Calculated properties

HSE06 predicts that Li4ZnN2 (space group R-3m) has a cell volume per atom of 10.2 A^3/atom.
PBE gives D022 Al3Ti a cell volume per atom of 16.0 A^3/atom.
As measured, SrGeTeO6 (P312) has a volume of 13.34 Å³/atom (diffraction). r2SCAN predicts that SrGeTeO6 (space group P312) has a cell volume per atom of 13.5 A^3/atom.
r2SCAN gives YGaN2 (space group P-4m2) a cell volume per atom of 14.7 A^3/atom.
Experiment gives unstrained RuO2 (P42/mnm) a volume of 10.46 Å³/atom (diffraction). SevenNet-l3i5 (machine-learned potential) gives RuO2 (space group P42/mnm) (+1% uniaxial strain along [001]) a cell volume per atom of 10.8 A^3/atom.
r2SCAN gives cubic perovskite CaCsH3 a cell volume per atom of 19.5 A^3/atom.
HSE06 predicts that BeSiO3 (space group P42/ncm) has a cell volume per atom of 8.6 A^3/atom.
Experiment gives ZnSe (F-43m) a volume of 22.55 Å³/atom (diffraction). PET-OMat-S+D3(BJ) (machine-learned potential) predicts that cubic ZnSe has a cell volume per atom of 22.7 A^3/atom.